First-principles data

Crystal & Space group & Case & Theory & Remark & Result & measured \\
\hline
Ni₆BAs₂ & P6̄2m & - & r²SCAN & - & plasma frequency 3.67 eV; rms Fermi velocity 4.71 ×10⁵ m/s; resistivity times mean free path 18.2 ×10⁻¹⁶ Ω m²; lowest plasma frequency 2.89 eV; highest plasma frequency 4.00 eV; resistivity times mean free path along best axis 15.0 ×10⁻¹⁶ Ω m² & - \\
rock-salt ScN & - & +1.5% uniaxial strain along [111] & PET-MAD-S 1.6 (machine-learned potential) & - & energy relative to the unstrained cell 3.173 meV/atom; uniaxial stress, positive in tension 6.024 GPa & - \\
barium silver bismuth oxide (Ba₄AgBi₃O₁₂) & Im3̄m & - & r²SCAN & has imaginary modes & most imaginary phonon frequency -104 cm-1 & - \\
C₄H₁₂F₄O₂Se₂Sn₂ & P1̄ & - & HSE06+D3(BJ) & - & theoretical band gap 4.74 eV & - \\
scandium niobium carbide (Sc₅NbC₄) & C2/m & - & r²SCAN & - & states at the Fermi level 0.32 per eV per atom & - \\
barium gold silicide (Ba₂AuSi₃) & Fddd & - & r²SCAN & - & states at the Fermi level 0.15 per eV per atom & - \\
TiMo2TaSi4 & Pmm2 & +1.2% biaxial strain in the (100) plane & LDA & doubtful & density of states within about 0.2 eV of the Fermi level 0.466 states/eV per atom & - \\
tungsten molybdenum oxide (WMo₂O₇) & P2₁/c & - & r2SCAN+rVV10 & - & volume 11.3 Å³ per atom & - \\
C40 NbSi₂ & P6₂22 & - & PBEsol & - & bulk modulus 188 GPa & bulk modulus = 191.5 GPa (single crystal, resonant ultrasound spectroscopy) \\
C32H26F10N2O4 & P-1 & - & r2SCAN+rVV10 & - & field gradient Vzz (N) -6.59 ×10²¹ V/m²; field gradient's asymmetry (N) 0.32; quadrupole coupling size (N) 3.26 MHz; highest NQR line (N) 2.71 MHz & - \\
rubidium silver oxide (RbAgO) & I4/mmm & - & r²SCAN & - & electron Frohlich coupling 2.45; electron polaron binding 62 meV; electron polaron mass 1.0 m_e; mean longitudinal polar phonon 25 meV & - \\
manganese aluminum oxide (MnAlO₃) & P1̄ & at 600 K & r2SCAN+U & - & cubic forces at classical thermal displacements percent of harmonic 18; four phonon percent of heat carrying phonons scattering 8; tunnelling percent of conductivity 10 & - \\
C2H3O7PU & P21/c & - & r2SCAN+rVV10 & - & elastic constant (C46) -3.6 GPa & - \\
LaMn10Si2 & C2 & - & r²SCAN & - & electrons per atom (filled shells, Si 3p) 3.4; band centre from the Fermi level (filled shells, Si 3p) -3.71 eV & - \\
calcium scandium oxide (Ca₃Sc₂O₆) & I4/mmm & - & r²SCAN & - & electron effective mass 1.50 electron masses & - \\
europium zirconium sulfide (Eu₅Zr₃S₁₂) & P6̄2m & - & r²SCAN & - & shear modulus 35 GPa; Young's modulus 90 GPa & - \\